compound  symmetry  system  functional  result  experiment
NiZrAs  Pnma, orthorhombic  -  DFT (r2SCAN)  abs(C_Q) for Ni 6.74 MHz; Ni NQR frequency ν_NQR (highest line) 3.41 MHz; electric field gradient V_zz at As 8.37 ×10²¹ V/m²; η of the EFG at As 0.20; abs(C_Q) for As 62.9 MHz; As NQR frequency ν_NQR (highest line) 31.7 MHz  -
WB2O6  P2/c, monoclinic  -  DFT (r2SCAN)  theoretical smallest valence-to-conduction band separation at the same k-point 3.70 eV  -
CrBiO4F  C2/m, monoclinic  -  DFT (r2SCAN)  mean vibrational wavenumber of the Bi sublattice 94 cm^-1; mean vibrational wavenumber of the Cr sublattice 449 cm^-1; mean vibrational wavenumber of the O sublattice 405 cm^-1; mean vibrational wavenumber of the F sublattice 249 cm^-1  -
antiperovskite Co4N  -  -  r2SCAN+SOC  DOS within ~0.2 eV of E_F 0.994 states/eV per atom; maximum atom-resolved spin moment 2.083 μ_B; largest magnitude of the atomic orbital moment μ_L 0.078 μ_B  Co4N (Pm-3m): ordered moment = 1.75 μB (film, for Co, 17 K, polarised neutron reflectivity at 0.5 T)
SnCu2La5  I4/mcm, tetragonal  -  DFT (r2SCAN)  electric field gradient V_zz at Cu -3.39 ×10²¹ V/m²; η of the EFG at Cu 0.51; abs(C_Q) for Cu 18.0 MHz; Cu NQR frequency ν_NQR (highest line) 9.40 MHz; electric field gradient V_zz at Sn -7.19 ×10²¹ V/m²; η of the EFG at Sn 0.00  -
AlFeCs2Se4  C2, monoclinic  -  hybrid DFT (HSE06)  theoretical E_gap 2.45 eV  -
SnZnY  P63/mmc, hexagonal  -  r2SCAN+rVV10  net transport spin polarization along the majority-spin direction 0.00 %; rms Fermi velocity 5.38 10⁵ m/s; lowest intraband plasma frequency over all polarization directions 1.74 eV; product of bulk resistivity and electron mean free path 53.1 10⁻¹⁶ Ω m²; ρ_0λ along the optimal transport axis 44.6 10⁻¹⁶ Ω m²; ρλ along the worst axis 85.7 10⁻¹⁶ Ω m²  -
AgScSr2F8  I4/mmm, tetragonal  -  DFT (r2SCAN)  theoretical minimum vertical band gap 3.688 eV  -
Sn2CuRh2ZrHfLi  R3m, rhombohedral  temperature: 300  Boltzmann equation in r2SCAN+rVV10  average κ_L at room temperature (BTE, r2SCAN) 2.03 W/mK; lowest principal lattice thermal conductivity at room temperature from the phonon Boltzmann equation with r2SCAN force constants 1.96 W/mK; κ_L,max/κ_L,min at room temperature (r2SCAN, BTE) 1.10; mean fractional phonon linewidth at room temperature from r²SCAN Boltzmann transport calculations 3.19 %; r2SCAN BTE coherent share of κ_lat at room temperature 12.98 %  -
RuSc3Si3  Pnma, orthorhombic  neutral Ru monovacancy (V_{Ru}), μ_Ru at the Ru-rich limit  DFT (r2SCAN)  unrelaxed formation energy E_f 3.16 eV; ΔM_net 0.0 μ_B  -
Sn3AlPt2Ca2  Cm, monoclinic  -  DFT (r2SCAN)  minimum platinum–aluminum bond distance d_min 2.56 Å; minimum platinum–tin bond distance d_min 2.71 Å; minimum calcium–platinum bond distance d_min 2.95 Å  -
Fe3RhPd4  Pmma  -  DFT (r2SCAN)  3d-projected local density of states at the Fermi level per eV per iron atom 0.52; 4d-projected local density of states at the Fermi level per eV per rhodium atom 0.89; 4d-projected local density of states at the Fermi level per eV per palladium atom 0.28  -
tetragonal LiBO2  -  negative charge carriers (e⁻)  HSE06 + SOC  highest power factor normalised by the relaxation time at room temperature 3.1 ×10¹⁰ W/(m K² s); highest power factor normalised by the relaxation time at 600 K 8.6 ×10¹⁰ W/(m K² s); highest power factor normalised by the relaxation time at 900 K 16 ×10¹⁰ W/(m K² s)  -
hexagonal Pd2Ge  -  under biaxial strain of +2% in the (0001) plane  DFT (PBEsol)  cell volume per atom 14.7 Å3/atom  -
V2RhS6  C2/m, monoclinic  -  r2SCAN+rVV10  average imaginary part of the interband relative permittivity (800–2500 nm) 12  -
Sn4GaAg3Ca2  P-4m2, tetragonal  -  DFT (r2SCAN)  electric field gradient V_zz at Ca 1.15 ×10²¹ V/m²; η of the EFG at Ca 0.37; abs(C_Q) for Ca 1.14 MHz; Ca NQR frequency ν_NQR (highest line) 0.241 MHz; electric field gradient V_zz at Ga -3.30 ×10²¹ V/m²; η of the EFG at Ga 0.00  -